DFT results

Formula; Symmetry; System; Method; Result; experiment
rock-salt CsI; -; -; DFT-PBE; theoretical band gap 3.9 eV; CsI (B2 (CsCl type), Pm-3m): band gap = 6.4 eV (at zero pressure)
zinc-blende ZnS; F-43m; -0.5% uniaxial strain along [111]; GW (G0W0 from PBE); theoretical band gap 3.4 eV; unstrained ZnS (sphalerite, F-43m): band gap = 3.6 eV (at Γ)
Ga3Os; P42/mnm, tetragonal; -; DFT (r2SCAN); "mass density 9.30 g/cm3; energy above the convex hull of competing phases -143 meV/atom; atomisation energy per atom 4.45 eV per atom"; -
Hg2SO4; P2/c, monoclinic; -; hybrid DFT (HSE06); theoretical smallest direct band-gap energy Eg,dir 4.02 eV; -
Zr2CS MAX phase; P63/mmc, hexagonal; -; DFT (r2SCAN); ΔHf -1.6 eV per atom; -
IrLiGe; Fdd2, orthorhombic; -; DFT (r2SCAN); "mass density 11.64 g/cm3; atomisation energy per atom 4.59 eV per atom; total DOS at the Fermi energy 0.08 per eV per atom"; -
antifluorite K2Se; -; -; DFT-PBEsol; "Poisson's ratio νH in the Hill approximation 0.290; longitudinal sound velocity vl (polycrystalline) 3.530 km/s; polycrystalline transverse sound velocity 1.921 km/s; Debye temperature from elastic constants 192.6 K"; -
CdMg2As2; P-3m1, trigonal; -; r2SCAN+rVV10; "mass density 4.74 g/cm3; atomisation energy per atom 2.73 eV per atom"; -
LiBO2; Cmc21; -; hybrid DFT (HSE06); net magnetic moment μ 0.0 μB/atom; -
LaCoO3; R-3c; -; DFT-PBEsol; net magnetic moment μ 0.0 μB/atom; LaCoO3 (phase not stated): saturation moment per atom = 0.14 μB (epitaxial film under tensile strain)
GaN; -; at 8 GPa; PBE0@PBE; theoretical band gap 4.2 eV; GaN (2H, P63mc) at ambient pressure: band gap = 3.4 eV
VGdC2; P63/mmc, hexagonal; -; DFT (r2SCAN); energy by which FM order is favored over the best competing order 23 meV per magnetic atom; -
Al9Ir3Th2; Cmcm, orthorhombic; -; DFT (r2SCAN); "mean linear thermal expansion coefficient at 300 K within the full quasi-harmonic approximation (r2SCAN) 8.3 ppm/K; absolute ratio of negative- to positive-Grüneisen mode contributions to thermal expansion at 300 K, calculated with r²SCAN 0.0 %"; -
Cd2CaP2; P-3m1, trigonal; -; DFT (r2SCAN); "mass density 4.84 g/cm3; energy above the convex hull of competing phases -102 meV/atom; atomisation energy per atom 2.92 eV per atom"; density = 4.87 g/cm³ (CaAl2Si2 type, X-ray density, X-ray diffraction)
Ta2MgO6; P-31m, trigonal; -; PBE0; "theoretical smallest direct band-gap energy Eg,dir 6.28 eV; theoretical energy gap including spin-orbit interaction 6.04 eV; mass density 7.59 g/cm3"; Ta2MgO6 (P42/mnm): band gap = 4.28 eV (absorption edge in optical transmission)
Li2MgC2O6; C2/m, monoclinic; -; DFT (r2SCAN); cell volume per atom 10 Å³/atom; -